First-principles data

Ca₃MgFe₂O₉ (space group P3̄m1) was studied in HSE06 hybrid DFT, where its formation energy per atom equals -2.03 eV atom⁻¹. Within r2SCAN meta-GGA, BaCa₂O₃ (space group P3̄m1) is found to have a formation energy per atom of -2.99 eV atom⁻¹. BaAg₂GaS₄ (space group I222) was studied in r2SCAN meta-GGA, where its formation energy per atom equals -0.97 eV atom⁻¹. Within r2SCAN meta-GGA, Mg16Al12Ge (space group Cm) is found to have a formation energy per atom of -0.01 eV atom⁻¹. Within r²SCAN+D3(BJ), CaS₃ (space group Aea2) is found to have a formation energy per atom of -1.26 eV atom⁻¹. Sr₂HfZrP₄ (space group P2/m) was studied in r2SCAN meta-GGA, where its formation energy per atom equals -1.42 eV atom⁻¹. Within r2SCAN meta-GGA, Cs₄CaP (space group P4/nmm) is found to have a formation energy per atom of -0.46 eV atom⁻¹. AuAlS₂ (space group I4̄2d) was studied in PET-OMAD-S (machine-learned potential), where its formation energy per atom equals -0.59 eV atom⁻¹. Within MS-PBEl, Ca₂TaTiO₆ (space group R3) (remark: doubtful: it includes the strain energy of another functional's geometry) is found to have a formation energy per atom of -2.97 eV atom⁻¹. Ba₂Zn₅Sn (space group Cmcm) was studied in r2SCAN meta-GGA, where its formation energy per atom equals -0.29 eV atom⁻¹. Within r2SCAN meta-GGA, Cu₃AlGeS₅ (space group P2₁) is found to have a formation energy per atom of -0.61 eV atom⁻¹. Within B3LYP, Ta₃N₃SeS₂ (space group P3̄1m) is found to have a formation energy per atom of -1.13 eV atom⁻¹. In₄Sb₂S₃ (space group P3̄m1) was studied in DFT-LDA (remark: doubtful: it includes the strain energy of another functional's geometry), where its formation energy per atom equals -0.29 eV atom⁻¹. Ga3Al2AsSb4 (space group Imm2) was studied in r2SCAN meta-GGA, where its formation energy per atom equals -0.28 eV atom⁻¹. Within r2SCAN meta-GGA, V₁₂Al₃As (space group Pmmm) is found to have a formation energy per atom of -0.26 eV atom⁻¹. Within HSE06 hybrid DFT, LaPd₆Pb (space group P4/mmm) (remark: doubtful: it includes the strain energy of another functional's geometry) is found to have a formation energy per atom of -0.74 eV atom⁻¹. CdZnSe₂ (space group P6₃mc) was studied in PET-OMAD-S (machine-learned potential), where its formation energy per atom equals -0.59 eV atom⁻¹. D022 VAl3 (space group I4/mmm) was studied in DFT-LDA, where its formation energy per atom equals -0.29 eV atom⁻¹. In experiments on VAl3 (I4/mmm), the formation enthalpy is -111 kJ/mol (at 298 K, by calorimetry). Within r²SCAN+rVV10, a random alloy of PbS₀.₂₅₇Te₀.₇₄₃ (space group Fm3̄m) is found to have a formation energy per atom of -0.51 eV atom⁻¹. Y₅Ga₂Sn₂ (space group Cmce) was studied in r2SCAN meta-GGA, where its formation energy per atom equals -0.77 eV atom⁻¹. C₆H₇NS₃ (space group P2₁/m) was studied in DFT-LDA (remark: doubtful: it includes the strain energy of another functional's geometry), where its formation energy per atom equals -0.04 eV atom⁻¹. ZrW₂N₄ (space group C2/m) was studied in r²SCAN+rVV10, where its formation energy per atom equals -0.86 eV atom⁻¹. Cs2Li4AsSb (space group Pmm2) was studied in r²SCAN+D4, where its formation energy per atom equals -0.70 eV atom⁻¹. Within DFT (PBEsol), Hf3AgCu2 (space group P4/mmm) is found to have a formation energy per atom of -0.05 eV atom⁻¹. Within MS-B86bl, MnNiIrSn (space group Pmmm) is found to have a formation energy per atom of -0.24 eV atom⁻¹. Within PET-MAD-S 1.6 (machine-learned potential), B2 PtAl (space group Pm3̄m) is found to have a formation energy per atom of -0.99 eV atom⁻¹. Experimentally, PtAl (P213) has a formation enthalpy of -199.9 kJ/mol (quoted from the de Boer and Pretorius compilations). Al₄SeS₅ (space group C2) was studied in HSE06 hybrid DFT, where its formation energy per atom equals -1.12 eV atom⁻¹. CrTa2O5N (space group P1) was studied in r²SCAN+U, where its formation energy per atom equals -2.62 eV atom⁻¹. Within DFT-LDA, Hf₈CN (space group Fm3̄m) (remark: doubtful: it includes the strain energy of another functional's geometry) is found to have a formation energy per atom of -0.56 eV atom⁻¹. Within r2SCAN meta-GGA, Na3Li2IrO6 (space group C2/m) is found to have a formation energy per atom of -1.51 eV atom⁻¹. YSc6Se8 (space group Immm) was studied in r2SCAN meta-GGA, where its formation energy per atom equals -1.93 eV atom⁻¹. MoPt2-type WPt₂ was studied in OFR2, where its formation energy per atom equals -0.35 eV atom⁻¹.